Computed values

With AM05, we obtain for antiperovskite Sr3PbO (space group #221) (biaxially strained by +2% in the (110) plane, cell otherwise fixed) a minimum optical phonon frequency ω_min at the Γ point (imaginary modes negative) of 60.39 cm^-1.

Calculations on Ni6Co5Pt (space group Pm) with PET-OMat-S (machine-learned potential) yield an isotropic shear modulus μ (Hill approximation) of 94.47 GPa, an isotropic Young's modulus in the Voigt–Reuss–Hill (VRH) scheme of 242.9 GPa, a highest Γ-point phonon frequency of the simulation cell of 278.7 cm^-1, an energy relative to the composition-weighted average of NiPt and NiCo in their P2/m forms of 8.872 meV per atom, a Voigt-Reuss-Hill Poisson ratio ν_VRH of 0.286 and a vL (polycrystal) of 5.526 km/s.

With r²SCAN+U, we obtain for CuMn2Ti3(PO4)6 (space group P1) a mean Cu Bader volume of 8.8 Å3, a mean Mn Bader volume of 11.6 Å3, a mean Ti Bader volume of 6.8 Å3, a mean P Bader volume of 2.8 Å3 and a mean O Bader volume of 15.4 Å3.

Calculations on a (100)-oriented Pd2ZrSn surface (space group #225) (a half layer of Pd termination above ZrSn) with r2SCAN yield an outward relaxation of surface Pd atoms relative to the slab center of -0.28 Å.

Calculations on Pu2ClF6 (space group Immm) with r²SCAN+U yield a magnetic moment on the plutonium atom of 4.03 μB and a magnetic moment on the chlorine atom of -0.04 μB.

With r²SCAN+rVV10, we obtain for C21H28Cl6O3 (space group P1) an a-axis electron effective mass of 4.1 m₀ and a me* at 5° from c of 6.2 m₀.

Calculations on a tellurium vacancy in HgCdTe2 (space group #115) with HSE06 (remark: further charges may be stable) yield a (+2/0) transition level above the valence band of 0.65 eV and a (+2/0) transition level below the conduction band of 0.07 eV.

Calculations on Cu6HfTaTe7I (space group #160) (temperature: 300, bands: hse06, carriers: electrons, doping: 19) with AMSET without the carriers' screening of phonons (r²SCAN's bands fitted to HSE06's, with spin-orbit coupling) yield an AMSET thermopower at n = 10¹⁹ cm⁻³ and T = 300 K of -464 μV/K, a (S²σ)_max (n-type, T = 300 K, AMSET) of 17.9 μW/(cm K²), a peak n-type thermoelectric power factor S²σ at 300 K along the most favorable axis, from AMSET of 19.1 μW/(cm K²), an n-type power factor anisotropy at 300 K (AMSET, best-axis peak over worst-axis value at the same doping) of 1.1 and a zT_max (n-type, 300 K, assumed κ_lat) of 0.44.

Calculations on MnPt8 (space group Immm) with r2SCAN yield a Mn 3d orbital occupancy per atom of 5.5, an occupied Mn 3d band center relative to the Fermi level of -2.99 eV, a Pt 5d orbital occupancy per atom of 9.0 and an occupied Pt 5d band center relative to the Fermi level of -3.41 eV.

With r²SCAN+U, we obtain for SrBiFeTiO6 (space group #146) a stiffness matrix element C11 of 257 GPa, a stiffness matrix element C12 of 108 GPa, a stiffness matrix element C13 of 52.4 GPa, a stiffness matrix element C33 of 186 GPa, a stiffness matrix element C44 of 55.5 GPa and a stiffness matrix element C14 of 18.9 GPa.

With r2SCAN, we obtain for Ta4CoB (space group P4/mcc) an interband contribution to ε2 at 3 eV of 20 and an interband contribution to ε2 at 5 eV of 12.

Calculations on HfSnSe3 (space group #11) with r²SCAN+rVV10 yield an effective hole mass along a direction 17° from the a axis of 0.23 m₀, a hole effective mass mh* at 17° from the (001) normal of 0.77 m₀ and a hole eff. mass (b direction) of 0.96 m₀.

With r2SCAN, we obtain for Gd2In (space group #194) a K0 of 54 GPa.

With r²SCAN + spin-orbit coupling, we obtain for conduction electrons in La2Si2O7 (space group #14) a Seebeck coefficient (1e+18 cm⁻³ doping, 600 K) of -552 μV/K, a Seebeck coefficient (1e+19 cm⁻³ doping, 600 K) of -356 μV/K, a Seebeck coefficient (1e+20 cm⁻³ doping, 600 K) of -177 μV/K and a Seebeck coefficient (1e+21 cm⁻³ doping, 600 K) of -63 μV/K.

Calculations on WRu2Ga (space group #123) with vdW-DF3-opt1 yield a ΔHf of -0.18 eV atom⁻¹.

With r²SCAN shifted to the HSE06 gap, we obtain for Y2CF2 (space group #164) a refractive index at 589 nm (E ⊥ c) of 3.27 and a refractive index for 589 nm light polarised parallel to the c-axis of 2.51.

Calculations on Pt2AlO6 (space group #58) with r2SCAN yield a shortest Al–O bond length of 1.88 Å and a shortest Pt–O bond length of 1.99 Å.

With r2SCAN, we obtain for Mg4Rh2Ag3 (space group P-3m1) a Rh 4d orbital occupancy per atom of 9.0, an occupied Rh 4d band center relative to the Fermi level of -1.87 eV, an Ag 4d orbital occupancy per atom of 9.9 and an occupied Ag 4d band center relative to the Fermi level of -5.28 eV.

With PBEsol, at the ground state's structure, we obtain for Rb3GdSc2O6 (space group #193) an estimated energy of the trivalent cerium 5d state below the bottom of the conduction band of 0.36 eV.

Calculations on Ca6MgNiPt (space group #71) with r2SCAN yield a K0 of 32 GPa.

Calculations on NdMo6Te4Se4 (space group R3) (no spin) with r²SCAN+rVV10 yield a ΔHf of -0.64 eV atom⁻¹.

Calculations on MnIn(BF4)2 (space group P-3m1) with HSE06 yield a calculated electronic band gap of 0.69 eV.

Experiment gives CsGaTe2 (C2/c) a volume of 38.40 Å³/atom (diffraction). Calculations on CsGaTe2 (space group #15) with r²SCAN+rVV10 yield a cell volume per atom of 39.1 Å³ per atom.

Calculations on V4SbSe8 (space group #119) with r2SCAN yield a magnetisation μ0M of 0.31 T and a degree of spin polarisation at the Fermi energy of 58 %.

With r²SCAN+rVV10, we obtain for Sr4SbI5 (space group C2/m) an EFG Vzz (Sb) of 1.73 ×10²¹ V/m², a (Vxx − Vyy)/Vzz at the Sb site of 0.80, a modulus of the antimony nuclear quadrupole coupling e²Qq/h of 22.7 MHz and a highest zero-field quadrupole resonance frequency of the Sb nuclei of 6.20 MHz.

Calculations on Fe2Ge3 (space group P-4c2) with r2SCAN yield a net spin moment of 0.00 μB per atom.

Calculations on Cu2MnHfS4 (space group #121) ((010) in-plane biaxial strain of +2%) with LC-ωPBE yield a calculated electronic band gap of 7.52 eV.

With r2SCAN, we obtain for YMoB4 (space group #55) a stiffness matrix element C11 of 493 GPa, a stiffness matrix element C12 of 84.5 GPa, a stiffness matrix element C13 of 99.1 GPa, a stiffness matrix element C22 of 488 GPa, a stiffness matrix element C23 of 108 GPa and a stiffness matrix element C33 of 425 GPa.

With r2SCAN, we obtain for Hf2TiCoV4Ge4 (space group Amm2) a distance from hafnium to the furthest atom in its first coordination sphere of 2.663 Å.

With r2SCAN, we obtain for NaBaP3O9 (space group P212121) (at 600 K) a frequency at 50% cumulative lattice thermal conductivity of 36 cm^-1.

With PBEsol, we obtain for a (010)-oriented TiRh2 surface (space group #65) (slab thickness = 11.8 Å) a work function φ of 4.92 eV.

Calculations on ilmenite-type ZnMnO3 with GAM yield a ΔHf of -1.28 eV atom⁻¹.